How well do first-principles methods describe hexagonal TaSi2?

C44: calculated: DFT (PBEsol) 141.3 GPa; PET-OMAD-S (machine-learned potential) 119.8 GPa; r2SCAN meta-GGA 149 GPa | measured: 143.7 GPa (295 K, resonant ultrasound spectroscopy)
Entropy at 300 K: calculated: PET-OMAD-S (machine-learned potential) 71.79 J/(K mol TaSi2); DFT (PBEsol) 70.14 J/(K mol TaSi2) | measured: 75.3 J/(mol K) (standard entropy, hexagonal, 298 K); 75.27 J/(mol K) (standard entropy, 298 K)
Density: calculated: r2SCAN meta-GGA 9.11 g/cm³; DFT (PBE) 8.948 g/cm³; DFT (PBEsol) 9.165 g/cm³; DFT-LDA 9.273 g/cm³; r2SCAN+rVV10 9.16 g/cm³ | measured: 9140 kg/m³, or 9.14 g/cm³ (C40)
Lattice constant c: calculated: DFT-LDA 6.517 Å; r2SCAN meta-GGA 6.555 Å; DFT (PBEsol) 6.555 Å; DFT (PBE) 6.595 Å | measured: 6.552 Å (CrSi2 type); 6.569 Å (CrSi2 type, hexagonal); 6.564 Å (hexagonal)
Formation energy: calculated: SevenNet-l3i5 (machine-learned potential) -0.479 eV/atom; PET-OMat-S (machine-learned potential) -0.468 eV/atom; SevenNet-0 (machine-learned potential) -0.483 eV/atom; PET-OMAD-S (machine-learned potential) -0.582 eV/atom; DFT-LDA -0.562 eV/atom; r2SCAN+rVV10 -0.486 eV/atom; DFT (PBEsol) -0.58 eV/atom; r2SCAN meta-GGA -0.46 eV/atom; MACE-MPA-0 (machine-learned potential) -0.486 eV/atom; DFT (PBE) -0.475 eV/atom; PET-MAD-S 1.6 (machine-learned potential) -0.46 eV/atom; WC -0.541 eV/atom | measured: -119 kJ/mol, or -0.411 eV/atom (formation enthalpy, 298 K); -119.2 kJ/mol, or -0.4118 eV/atom (formation enthalpy, hexagonal); -28.5 kcal/mol, or -0.412 eV/atom (formation enthalpy, hexagonal, 298 K); -28.466 kcal/mol, or -0.41147 eV/atom (formation enthalpy, 298 K)
Volume: calculated: DFT-LDA 14.08 Å³/atom; PET-MAD-S 1.6 (machine-learned potential) 14.23 Å³/atom; r2SCAN meta-GGA 14.41 Å³/atom; PET-OMat-S (machine-learned potential) 14.7 Å³/atom; SevenNet-l3i5 (machine-learned potential) 14.68 Å³/atom; SevenNet-0 (machine-learned potential) 14.68 Å³/atom; WC 14.45 Å³/atom; PET-OMAD-S (machine-learned potential) 14.31 Å³/atom; r2SCAN+rVV10 14.34 Å³/atom; MACE-MPA-0 (machine-learned potential) 14.46 Å³/atom; DFT (PBEsol) 14.3 Å³/atom; DFT (PBE) 14.67 Å³/atom; r2SCAN+SOC 14.4 Å³/atom; RPBE 14.85 Å³/atom | measured: 14.47 Å³/atom (diffraction)
Heat capacity at 300 K: calculated: PET-OMAD-S (machine-learned potential) 66.33 J/(K mol TaSi2); DFT (PBEsol) 66.39 J/(K mol TaSi2); r2SCAN, quasi-harmonic to first order, at constant pressure, with the electrons' part, if any 66.6 J/(K mol TaSi2); r2SCAN meta-GGA 66.6 J/(K mol TaSi2); first-order quasi-harmonic phonons in HSE06 (with r2SCAN's k-mesh correction) 66 J/(K mol TaSi2) | measured: 65.34 J/(mol K) (heat capacity, 298.15 K)
Lattice constant a: calculated: DFT (PBE) 4.807 Å; DFT (PBEsol) 4.765 Å; DFT-LDA 4.738 Å; r2SCAN meta-GGA 4.78 Å | measured: 4.771 Å (CrSi2 type)
C33: calculated: PET-OMAD-S (machine-learned potential) 391.1 GPa; r2SCAN meta-GGA 493 GPa; DFT (PBEsol) 488.3 GPa | measured: 476.7 GPa (at room temperature, by resonant ultrasound spectroscopy); 467.7 GPa (resonant ultrasound spectroscopy)
Plasma energy: calculated: PBEsol + spin-orbit coupling 3.5 eV; r2SCAN, from the Fermi surface 3.65 eV; r2SCAN meta-GGA 3.65 eV; r2SCAN+rVV10, from the optical spectrum 3.66 eV | measured: 2.6 eV (optical); 3.45 eV (optical); 2.7 eV (optical)